Argon has no positive atomic electron affinity: its atomic anion is unbound.

Tables give the atomic electron affinity of neodymium as 0.097 eV.

Bromine has an atomic electron affinity of 3.36 eV.

Lanthanum's atomic electron affinity is 0.56 eV.